Computed values

Formula, Symmetry, System, Theory, Result, experimental value
LuIr, "Pm-3m, #221", fixed ScIr cell, PBEsol, average nearest-neighbor distance 2.764 Å; average Lu-site bond length (8 nearest neighbors) 2.764 Å, -
cubic HgTe, "F-43m, #216", external pressure of 2 GPa, Stillinger-Weber (force field), atomic volume 32 Å^3/atom, HgTe (F-43m) at ambient pressure: volume 34.01 Å³/atom (diffraction)